Calculated properties

At the GAM level, FeRh2S4 (P-1) (+2% uniaxial strain along [001]) shows a density of states within about 0.4 eV of the Fermi energy of 0.560 states/eV per atom and a largest on-site spin moment of 2.426 μ_B.

According to DFT (r2SCAN), Sr2RuGa3 (P63/mmc) has a density of states within about 0.4 eV of the Fermi energy of 0.551 states/eV per atom.

According to DFT (LDA), Y3PdAg2 (P4/mmm) has a density of states within about 0.4 eV of the Fermi energy of 0.773 states/eV per atom.

According to DFT (r2SCAN), Cr4ZrSe8 (P-3m1) (+0.75% biaxial strain in the (0001) plane) has a density of states within about 0.4 eV of the Fermi energy of 0.300 states/eV per atom, a spin polarization around the Fermi energy of 56.26 % and a largest on-site spin moment of 2.819 μ_B.

According to hybrid DFT (HSE06), a Zr dopant on a Ta site (Zr(Ta)) in TaNb₂Al (P4/mmm) (1/8 substitution) has a density of states within about 0.4 eV of the Fermi energy of 0.524 states/eV per atom.

At the DFT (r2SCAN) level, Ge₆Si₅C₃ (Cm) (uniaxial strain ε = -2% along [001]) shows a density of states within about 0.4 eV of the Fermi energy of 0.046 states/eV per atom, an elastic strain energy of 3.487 meV atom⁻¹ and a uniaxial tensile stress (negative in compression) of -3.263 GPa.

At the DFT (r2SCAN) level, a neutral Ni interstitial in SrNiGe2 (P2/m) (32-atom cell) shows a density of states within about 0.4 eV of the Fermi energy of 0.416 states/eV per atom.

According to DFT (r2SCAN), neutral antisite Pt on the Ga sublattice (Pt(Ga)) (8-fold site) in La₂ScPt₄Ga₃ (P4̄m2) (30-atom simulation cell) has a density of states within about 0.4 eV of the Fermi energy of 0.653 states/eV per atom.

At the DFT (r2SCAN) level, MnFeNi4GaSi (P4/mmm) (3 + 3 superlattice) (remark: doubtful: it relaxed to a cell whose proportions differ from the given one's by over 8%) shows a density of states within about 0.4 eV of the Fermi energy of 0.584 states/eV per atom, a spin polarization around the Fermi energy of -38.31 % and a largest on-site spin moment of 3.785 μ_B.

At the DFT (r2SCAN) level, a Mn dopant on a Ni site (Mn(Ni)) in DyNiSb₂ (P4/nmm) (25% Mn substitution) (remark: doubtful: the cells may be in different spin or electronic states, so their differences needn't come from the stated change) shows a density of states within about 0.4 eV of the Fermi energy of 0.819 states/eV per atom, a spin polarization around the Fermi energy of -38.17 %, a total spin moment per cell of 22.56 μ_B and a largest on-site spin moment of 4.716 μ_B.

According to DFT-PBEsol, TaRu₃O₈ (C2/m) (under an applied pressure of 5 GPa) has a density of states within about 0.4 eV of the Fermi energy of 0.688 states/eV per atom.

At the DFT-PBEsol level, a neutral Cu-on-Pt antisite (site 1 of 4) in Pt9CuZn2 (P4/mmm) (48-atom cell) shows a density of states within about 0.4 eV of the Fermi energy of 0.769 states/eV per atom.

At the DFT (LDA) level, Heusler FeCo₂Ga shows a density of states within about 0.4 eV of the Fermi energy of 0.705 states/eV per atom, a spin polarization around the Fermi energy of -34.07 % and a largest on-site spin moment of 2.668 μ_B.

According to DFT (r2SCAN), La2Ir3RhSi4 (C222) has a density of states within about 0.4 eV of the Fermi energy of 0.382 states/eV per atom.

According to SOGGA, ScCo₂Sn (Pm3̄m) has a density of states within about 0.4 eV of the Fermi energy of 0.579 states/eV per atom, a spin polarization around the Fermi energy of 14.50 %, a largest on-site spin moment of 0.707 μ_B, a MAE per atom (> 0 for easy axis) of 0.000 meV atom⁻¹, a K_MCA (> 0 for an easy axis) of 0.000 MJ/m³ and an orbital magnetic moment μL of the most magnetic species of 0.033 μ_B. Measurements on ScCo2Sn (Fm-3m) find an ordered moment of 0.55 μB (for Co, magnetization at 5 K).

At the DFT (r2SCAN) level, Sc4CoZnGa2 (R-3m) shows a density of states within about 0.4 eV of the Fermi energy of 0.420 states/eV per atom, a spin polarization around the Fermi energy of 3.65 % and a largest on-site spin moment of 1.580 μ_B.

At the optB88-vdW level, an In dopant on a Pd site (In(Pd)) (next to 4 Ag, 2 Nb and 6 Pd) in NbPd₅Ag₂ (I4/mmm) (1/20 substitution) shows a density of states within about 0.4 eV of the Fermi energy of 0.501 states/eV per atom.

According to r2SCAN+rVV10, a neutral Zn-on-Co antisite in YCo2Zn10 (C2/m) (26-atom cell) has a density of states within about 0.4 eV of the Fermi energy of 0.352 states/eV per atom, a spin polarization around the Fermi energy of -10.14 %, a total spin moment per cell of 4.742 μ_B and a largest on-site spin moment of 1.658 μ_B.

At the DFT (LDA) level, Au substituting for Al in Nb2AlC MAX phase (P63/mmc) (1 in 8) shows a density of states within about 0.4 eV of the Fermi energy of 0.420 states/eV per atom.

According to v2-sregTM, Hf₅S₂Se₆Te₂ (P3m1) has a density of states within about 0.4 eV of the Fermi energy of 0.201 states/eV per atom.

According to rMS-RPBEl, Mo substituting for Ta in TaRu3B (Pm-3m) (1 in 8) has a density of states within about 0.4 eV of the Fermi energy of 0.324 states/eV per atom.

According to AM05, MoWAl₁₀ (P321) (2/2 superlattice) has a density of states within about 0.4 eV of the Fermi energy of 0.191 states/eV per atom.

At the DFT (r2SCAN) level, Bi2Sn3Sb6 (R3m) (at 0.5 GPa) shows a density of states within about 0.4 eV of the Fermi energy of 0.364 states/eV per atom.

According to SOGGA11, Y₃Zn₂CdIn₆ (C2/m) (+2% [010] uniaxial strain, lateral dimensions fixed) has a density of states within about 0.4 eV of the Fermi energy of 0.411 states/eV per atom, an elastic strain energy of 1.518 meV atom⁻¹ and a uniaxial tensile stress (negative in compression) of 1.787 GPa.

At the r2SCAN+rVV10 level, a neutral Pd-on-Mg antisite in Mg2Pd5Au5 (C2/m) (36-atom cell) shows a density of states within about 0.4 eV of the Fermi energy of 0.396 states/eV per atom.

According to SCAN, Os substituting for Fe in ScFeAl5 (P4/mmm) (1 in 4) has a density of states within about 0.4 eV of the Fermi energy of 0.395 states/eV per atom.

At the DFT-PBEsol level, a neutral Au monovacancy (V(Au)) (site 2 of 2) in Sr₂Au₃Bi (Fmmm) (36-atom simulation cell) shows a density of states within about 0.4 eV of the Fermi energy of 0.313 states/eV per atom.

According to DFT-PBEsol, TiAlN₂ (P4/mmm) has a density of states within about 0.4 eV of the Fermi energy of 0.268 states/eV per atom, a VRH shear modulus G of 193.9 GPa, a Young's modulus (Voigt–Reuss–Hill average) of 470.6 GPa, a maximum phonon frequency at Γ (simulation cell) of 641.2 cm^-1, an AlN–TiN mixing energy (Fm3̄m endmembers as reference) of 165.7 meV atom⁻¹ and a Voigt-Reuss-Hill Poisson ratio ν_VRH of 0.213. Measurements on Ti0.5Al0.5N (alloy) find a Young's modulus of 450 GPa (film, sputtered coating, approximate value, residual stress -1.5 GPa).

According to HSE06+D3(BJ), C₁₂H₁₆Cl₂AuN₄O₈ (P1̄) has a density of states within about 0.4 eV of the Fermi energy of 0.066 states/eV per atom.

At the vdW-DF level, HfTi₂Bi (P2₁/m) shows a density of states within about 0.4 eV of the Fermi energy of 0.801 states/eV per atom.

At the TPSS level, ScTaRu (Pmmm) shows a density of states within about 0.4 eV of the Fermi energy of 0.766 states/eV per atom.

At the DFT (LDA) level, C12H8N2Te4 (P-1) shows a density of states within about 0.4 eV of the Fermi energy of 0.096 states/eV per atom.